Calculated properties

monoclinic NbTa2Se2S4 (Cm)
functional: hybrid DFT (HSE06)
computed smallest direct gap: 0.77 eV

cubic PtIrSi (F-43m)
functional: DFT (r2SCAN)
stiffness coefficient c11: 493 GPa
stiffness coefficient c12: 143 GPa
stiffness coefficient c44: 68.2 GPa

4H-SiC–a-Dy0.7Si0.3O1.65 interface
functional: r2SCAN with hybrid band edges
remark: a learned potential made the glass; 4f levels left out
valence band offset (barrier for holes): 2.396 eV

rhombohedral Y3LaSr3Te8 (R-3m)
functional: r2SCAN+rVV10
minimum yttrium–tellurium bond distance d_min: 3.09 Å
minimum lanthanum–tellurium bond distance d_min: 3.24 Å
minimum strontium–tellurium bond distance d_min: 3.27 Å

tetragonal Cu2TeBr (P4mm)
functional: r2SCAN+rVV10
minimum copper–tellurium bond distance d_min: 2.55 Å
minimum copper–bromine bond distance d_min: 2.56 Å

orthorhombic PrGeSi (Imma)
functional: DFT (r2SCAN)
bulk modulus B_0: 76 GPa

tetragonal Ir8Si (I4/mmm)
functional: MACE-MPA-0 (machine-learned potential)
modulus of rigidity (Hill average): 133.7 GPa
VRH-averaged elastic modulus E: 359.4 GPa
C11: 578.2 GPa
C12: 255.2 GPa
C13: 315.8 GPa
C33: 524.7 GPa

monoclinic SnHgAg2TeSe3 (Cm), Se vacancy (V_{Se}), Wyckoff 2a (0.84, 0, 0.72), at the chemical potential limit that most favors the defect
functional: r2SCAN+rVV10 with HSE06 band edges
remark: further charges may be stable
formation energy with the Fermi level at midgap: 1.19 eV

NiTiF6 (R-3)
functional: r2SCAN+U, quasi-harmonic to first order
orientation-averaged CLTE at 300 K calculated with r²SCAN+U: 29.7 10⁻⁶/K
average Grüneisen parameter at 300 K (r2SCAN+U): 0.56
r2SCAN+U thermal pressure coefficient at 300 K: 1.49 MPa/K
lattice thermal expansion coefficient d(ln a)/dT at T = 300 K (r²SCAN+U): 46.7 10⁻⁶/K
b-axis thermal expansion coefficient at 300 K (r2SCAN+U): 46.7 10⁻⁶/K
r2SCAN+U CTE along c at 300 K: -4.2 10⁻⁶/K

monoclinic Zn3TeSe2 (Cc)
functional: r2SCAN with spin–orbit coupling
intrinsic Seebeck coefficient at 900 K with DOS scattering: -899 μV/K

hexagonal BaO (P63/mmc)
functional: hybrid DFT (HSE06)
computed smallest direct gap: 3.48 eV
computed band gap with SOC: 3.45 eV
experiment: BaO (NaCl type, Fm-3m): smallest direct gap = 3.98 eV (single crystal, 2 K, direct gap at X point); BaO (phase not stated): band gap = 3.8 eV (123 to 303 K)

cubic Ca8N4Se (F-43m)
functional: DFT (r2SCAN)
maximum thickness-shear-mode (TSM) coupling coefficient k²: 9.4 %
maximum effective transverse piezoelectric coefficient e_31,f: 0.64 C/m2
maximum energy harvesting figure of merit: 2.8 GPa

BaCu2SiSe3S (P1)
functional: r2SCAN+rVV10
B/G: 2.29
longitudinal acoustic velocity: 3.58 km s⁻¹
transverse acoustic velocity: 1.88 km s⁻¹
average sound velocity: 2.10 km s⁻¹
T_D: 217 K
minimum lattice thermal conductivity κ_min: 0.49 W m-1 K-1

Cs2Li2P2Se6 (C2/m)
functional: DFT (r2SCAN)
computed electronic band gap: 1.9 eV

triclinic C8H18N2O12Se2V2 (P-1)
functional: r2SCAN+U+rVV10
energy above the convex hull: 220 meV atom⁻¹
ρ: 2.26 g/cm³

tetragonal NiCaGe2Si (I4mm)
functional: DFT (r2SCAN)
Ca 3d partial density of states at the Fermi level per eV per Ca atom: 0.14
Ni 3d partial density of states at the Fermi level per eV per Ni atom: 0.35
Ge 4s partial density of states at the Fermi level per eV per Ge atom: 0.055
Ge 4p partial density of states at the Fermi level per eV per Ge atom: 0.26
Si 3p partial density of states at the Fermi level per eV per Si atom: 0.34

monoclinic CrZr2Si2 (C2/m)
functional: DFT (r2SCAN)
minimum chromium–silicon bond distance d_min: 2.37 Å
NN Si–Si separation: 2.40 Å
minimum zirconium–silicon bond distance d_min: 2.74 Å

monoclinic VHfSrO5 (C2/c)
functional: r2SCAN+U
remark: elastically unstable
stiffness coefficient c11: 149 GPa
stiffness coefficient c12: 67.4 GPa
stiffness coefficient c13: 55.7 GPa
stiffness coefficient c22: 277 GPa
stiffness coefficient c23: 82.4 GPa
stiffness coefficient c33: 194 GPa

tetragonal Os2YSi2 (I4/mmm)
functional: DFT (r2SCAN)
ε_2 at 0.5 eV excluding the intraband (Drude) term: 45
ε_2 at 0.75 eV excluding the intraband (Drude) term: 32
ε_2 at 1 eV excluding the intraband (Drude) term: 23
ε_2 at 1.25 eV excluding the intraband (Drude) term: 17
ε_2 at 1.5 eV excluding the intraband (Drude) term: 11
ε_2 at 2 eV excluding the intraband (Drude) term: 7.7

HfPdGa (P-62c)
functional: DFT (r2SCAN)
vibrational Helmholtz energy A_vib at 50 K: 25 meV atom⁻¹
vibrational Helmholtz energy A_vib at 100 K: 20 meV atom⁻¹
vibrational Helmholtz energy A_vib at 200 K: -2 meV atom⁻¹
vibrational Helmholtz energy A_vib at 298 K: -36 meV atom⁻¹
vibrational Helmholtz energy A_vib at 600 K: -183 meV atom⁻¹
vibrational Helmholtz energy A_vib at 1000 K: -438 meV atom⁻¹

C14H8O2N2Br2 (P-1)
functional: r2SCAN+rVV10
mean atoms-in-molecules (AIM) charge on C: 0.21 e
mean atoms-in-molecules (AIM) charge on H: 0.28 e
mean atoms-in-molecules (AIM) charge on O: -1.19 e
mean atoms-in-molecules (AIM) charge on N: -1.29 e
mean atoms-in-molecules (AIM) charge on Br: -0.10 e

monoclinic Cr16O23 (C2)
functional: r2SCAN+U
magnetization M: 0.0 μB per atom

CaAl2Si2-type Mg2BaAs2 (P-3m1)
functional: r2SCAN with spin–orbit coupling
thermoelectric power of the undoped crystal parallel to the a axis at 900 K: -376 μV/K
intrinsic c-axis thermopower at 900 K: 454 μV/K

tetragonal ordered Mg0.5Zn0.5PbAs2 (I-4)
functional: DFT-PBEsol
lowest optical phonon frequency at Γ (imaginary shown as negative): 43.03 cm⁻¹

tetragonal Cu2Ag2O3 (I41/amd)
functional: r2SCAN+U
phonon mean free path at 50% cumulative lattice thermal conductivity at 300 K (BTE, r2SCAN+U): 11.9 nm
four-phonon contribution to the total scattering rate of heat-carrying phonons at 300 K (BTE, r2SCAN+U): 14.9 %

orthorhombic Ba5Sb4 (Cmce)
functional: r2SCAN+rVV10
shear elastic modulus: 15.7 GPa
elastic modulus (E): 40.3 GPa
transverse contraction ratio: 0.29
ρ: 5.32 g/cm³
hydrostatic bulk modulus: 31.2 GPa
universal anisotropy index (5G_V/G_R + K_V/K_R − 6): 0.89
experiment: Ba5Sb4 (Gd5Si4 type, Pnma): density = 5.37 g/cm³ (X-ray density, X-ray diffraction)

tetragonal Rh2CrO6 (P42/mnm)
functional: DFT (r2SCAN)
minimum chromium–oxygen bond distance d_min: 1.89 Å
minimum rhodium–oxygen bond distance d_min: 1.94 Å

monoclinic B2S3 (P21/c)
functional: hybrid DFT (HSE06)
average volume per atom: 25 Å^3/atom
experiment: volume = 20.04 Å³/atom (diffraction)

monoclinic NH4LaS2O8 (P21/m), conduction electrons
functional: HSE06 with spin–orbit coupling
maximum PF/τ at 300 K: 6.0 ×10¹⁰ W/(m K² s)

rhombohedral Mg5HgS4Te2 (R3)
functional: DFT (r2SCAN)
lowest optical phonon frequency at Γ (imaginary shown as negative): 40.74 cm⁻¹

rhombohedral Rh8YLa3 (R3m)
functional: DFT (r2SCAN)
(ρλ)_max (worst transport axis): 20.9 ×10⁻¹⁶ Ω m²

CaPt2Ge2 (P4/nmm)
functional: DFT (r2SCAN)
unscreened Drude plasma energy: 4.88 eV
smallest principal Drude plasma energy ħω_p: 2.03 eV
position of the lowest plasmon resonance: 15.01 eV
plasmonic quality factor −ε_1/ε_2 at 633 nm: 0.85
fraction of incident sunlight absorbed by an opaque specimen: 34 %
visible light transmittance of a 10 nm film: 38 %